First-principles data

DFT (r2SCAN) predicts that SnCO<sub>3</sub> [R3m] has a calculated density of 4.51 g/cm3, an energy relative to competing phases of 204 meV per atom and an atomization energy per atom of 5.21 eV atom⁻¹.
DFT (PBEsol) gives NaBaCoH<sub>6</sub> [F-43m] a calculated density of 3.55 g/cm3.
r²SCAN, of the electrons alone, at long wavelengths gives CsKPtP<sub>2</sub> [Cmcm] a linear birefringence of 0.960 and a refractive index (RI) of 2.679.
r²SCAN+rVV10 gives KPaO3 [Pnma] a static dielectric constant ε<sub>0</sub> of 17.3.
r²SCAN+rVV10 gives CsAlSiSe<sub>4</sub> [I-4] a net magnetic moment μ of 0.00 μ_B/atom.
the free ion's multiplets predicts that LiSmSe2 [R-3m] has a theoretical free-ion effective moment per f ion at 300 K of 1.6 μB.
DFT (PBEsol) predicts that BaCaAsI [Pmm2] (fixed BaCaPI cell) has a m<sub>h</sub>* (harmonic average over directions) of 1.035 mₑ.
DFT (PBE) gives zinc blende HgSe [F-43m] (compare: structure) an equilibrium volume V<sub>0</sub> (GGA-PBE) of 30.66 A^3/atom and a formation energy ΔE<sub>f</sub> at the Perdew–Burke–Ernzerhof level of -0.219 eV atom⁻¹. In experiments on it, the volume is 28.07 Å³/atom (diffraction) and the formation enthalpy is -58.6 kJ/mol (sphalerite).
a learned potential, quasi-harmonic to first order, on a structure that the potential relaxed and DFT didn't predicts that ErGa2 [Imma] has a direction-averaged linear CTE at 300 K (MLIP) of 14.1 ×10⁻⁶ K⁻¹, a MLIP-predicted mean CLTE, 300 K to 1000 K of 14.5 ×10⁻⁶ K⁻¹, a MLIP-predicted mode-averaged Gruneisen parameter at T = 300 K of 1.68, an α<sub>V</sub> K<sub>T</sub> (300 K, ML potential) of 3.44 MPa/K, an α<sub>a</sub>(300 K) from a machine-learned interatomic potential of 11.4 ×10⁻⁶ K⁻¹ and a linear thermal expansion coefficient along the b axis at 300 K from a machine-learned potential of 17.4 ×10⁻⁶ K⁻¹.
DFT (r2SCAN) predicts that ScRuP [Pnma] has a net magnetic moment μ of 0.00 μ_B/atom.
DFT (r2SCAN) predicts that LiTbMnN<sub>2</sub> [P3m1] has a calculated density of 6.92 g/cm3 and an energy relative to competing phases of 70 meV per atom.
DFT (PBEsol) gives delafossite ScCuO<sub>2</sub> [R-3m] (under biaxial strain of +2% in the (10-10) plane) a strain perpendicular to the (10-10) plane of -1.607 %.
PBEsol, at 300 K with vibrations predicts that Zr3AlN [Cmcm] has a PBEsol volume at 300 K including vibrational effects of 17.22 A^3/atom.
PW91 gives wurtzite MgSe [P6<sub>3</sub>mc] a cell volume per atom of 26.8 A^3/atom.
DFT (r2SCAN) gives Bi4HgSe7 [C2/m] an electronic contribution to the dielectric constant of 15.14.
DFT (PBEsol) gives In3GaN4 [Cm] a minimum interatomic distance of 1.969 Å.
DFT (r2SCAN) gives Y2MgS4 [Cmc21] a calculated energy gap of 1.72 eV. In the lab, Y2MgS4 (phase not stated) shows a band gap of 2.38 eV (monoclinic).
a learned potential, quasi-harmonic to first order, on a structure that the potential relaxed and DFT didn't predicts that 3R-CuCrO<sub>2</sub> has a direction-averaged linear CTE at 300 K (MLIP) of 4.7 ×10⁻⁶ K⁻¹, a MLIP-predicted mean CLTE, 300 K to 1000 K of 6.3 ×10⁻⁶ K⁻¹, a MLIP-predicted mode-averaged Gruneisen parameter at T = 300 K of 0.81, an α<sub>V</sub> K<sub>T</sub> (300 K, ML potential) of 2.27 MPa/K, an α<sub>a</sub>(300 K) from a machine-learned interatomic potential of 6.4 ×10⁻⁶ K⁻¹ and a linear thermal expansion coefficient along the b axis at 300 K from a machine-learned potential of 6.4 ×10⁻⁶ K⁻¹.
DFT (r2SCAN) predicts that V<sub>4</sub>C<sub>2</sub>N [Pnma] (remark: the magnetic order is undecided) has a highest magnetic moment on any atom of 0.59 μB, a magnetic polarization J of 0.04 T and an absolute DOS spin polarization at E<sub>F</sub> of 1 %.
DFT (r2SCAN) predicts that AgCrS2 [R3m] has a DOS effective mass of electrons m<sub>de</sub> of 2.50 mₑ, a m*<sub>e</sub> along the lightest axis of 0.62 mₑ, an electron effective mass in the heaviest direction of 0.98 mₑ, a vertical energy gap from the conduction band edge to the next band up of 0.64 eV, a hole DOS mass of 2.88 mₑ and an effective hole mass m<sub>h</sub>* along the direction of smallest mass of 1.51 mₑ.
hybrid DFT (HSE06) predicts that a sheet of ScHO<sub>2</sub> [Cmc2<sub>1</sub>] (3L) has an E<sub>vac</sub> − E<sub>CBM</sub> of 0.89 eV.
DFT (r2SCAN) predicts that GdZnSi [I-4m2] has a calculated density of 6.95 g/cm3, an energy relative to competing phases of 36 meV per atom, an atomization energy per atom of 4.04 eV atom⁻¹ and a DOS at the Fermi level of 0.40 per eV per atom.
DFT (PBE) gives 1T-PdTe<sub>2</sub> (under biaxial strain of -2.4% in the (0001) plane) (remark: without LO-TO splitting) a highest Γ-point phonon frequency of 184 1/cm.
DFT (r2SCAN) predicts that Cs<sub>2</sub>PdF<sub>5</sub> [P4/mmm] has a net magnetic moment μ of 0.00 μ_B/atom.